Comparing methods with experiment: heat capacity at 300 K

spinel CoCr2O4 (Fd-3m)
- calculated, r2SCAN+U, quasi-harmonic to first order, at constant pressure, with the electrons' part, if any: 127.4 J/(K mol CoCr2O4)
- measured: 157.22 J/(mol K) (heat capacity, 298 K)
- measured: 130.1 J/(mol K) (heat capacity, powder, 298.15 K, DSC)

orthorhombic FeTe2
- calculated, r²SCAN: 71.1 J/(K mol FeTe2)
- calculated, PET-OMAD-S (machine-learned potential): 71.25 J/(K mol FeTe2)
- calculated, PBEsol: 71.16 J/(K mol FeTe2)
- measured: 73.65 J/(mol K) (heat capacity, 298.15 K, calorimetry)

InS (Pnnm)
- calculated, PET-OMAD-S (machine-learned potential): 47 J/(K mol InS)
- calculated, r2SCAN, quasi-harmonic to first order, at constant pressure: 46.4 J/(K mol InS)
- calculated, r²SCAN: 46.36 J/(K mol InS)
- measured: 11.502 cal/(mol K) (heat capacity, 298 K)
- measured: 48.1 J/(mol K) (heat capacity, 298 K)
- measured: 49.5 J/(mol K) (heat capacity)

NaCl-type RbBr
- calculated, PET-OMAD-S (machine-learned potential): 52.6 J/(K mol RbBr)
- calculated, PBEsol: 52.2 J/(K mol RbBr)
- calculated, PBE: 52.68 J/(K mol RbBr)
- calculated, a learned potential, quasi-harmonic to first order, at constant pressure, on a structure that the potential relaxed and DFT didn't: 51.4 J/(K mol RbBr)
- calculated, LDA: 51.2 J/(K mol RbBr)
- measured: 53.03 J/(mol K) (heat capacity, 298 K)
- measured: 52.8 J/(mol K) (heat capacity, 298.15 K)

alpha-LiIO3
- calculated, PBEsol: 100.3 J/(K mol LiIO3)
- calculated, PET-OMAD-S (machine-learned potential): 101.5 J/(K mol LiIO3)
- measured: 106 J/(mol K) (heat capacity, hexagonal)

rock-salt KCl
- calculated, LDA: 50.18 J/(K mol KCl)
- calculated, PBE: 51.52 J/(K mol KCl)
- calculated, PET-OMAD-S (machine-learned potential): 51.5 J/(K mol KCl)
- calculated, PBEsol: 51.14 J/(K mol KCl)
- measured: 51.3 J/(mol K) (heat capacity, 298 K)

cubic CoO (Fm-3m)
- calculated, a learned potential, quasi-harmonic to first order, at constant pressure, on a structure that the potential relaxed and DFT didn't: 42.6 J/(K mol CoO)
- measured: 55.23 J/(mol K) (heat capacity, 298 K)
- measured: 52.71 J/(mol K) (heat capacity, 298 K)
- measured: 55.2 J/(mol K) (heat capacity, 298.15 K, evaluated compilation)
- measured: 52.6 J/(mol K) (heat capacity)

delta-YH2 (Fm-3m)
- calculated, PBEsol, quasi-harmonic to first order, at constant pressure: 34.5 J/(K mol YH2)
- measured: 8.243 cal/(mol K) (heat capacity, 298 K)
- measured: 34.89 J/(mol K) (heat capacity, 301.83 K)

NaAlSi3O8 (P-1)
- calculated, a learned potential, quasi-harmonic to first order, at constant pressure, without any electrons' part, on a structure that the potential relaxed and DFT didn't: 204.1 J/(K mol NaAlSi3O8)
- measured: 48.96 cal/(mol K) (heat capacity, albite, 298 K)

Bi4Ge3O12 (I-43d)
- calculated, r²SCAN: 372.4 J/(K mol Bi4Ge3O12)
- measured: 374 J/(mol K) (heat capacity, eulytine, single crystal, 300 K)

Th3N4 (R-3m)
- calculated, r2SCAN, quasi-harmonic to first order, at constant pressure, with the electrons' part, if any: 149.1 J/(K mol Th3N4)
- measured: 155.9 J/(mol K) (heat capacity, 298 K)

ThC (Fm-3m)
- calculated, PET-OMat, quasi-harmonic to first order, at constant pressure (on a structure that the potential relaxed and DFT didn't), by a learned potential: 46.2 J/(K mol ThC)
- measured: 45.1 J/(mol K) (heat capacity, NaCl type)
- measured: 44 J/(mol K) (heat capacity, rock-salt, 298 K)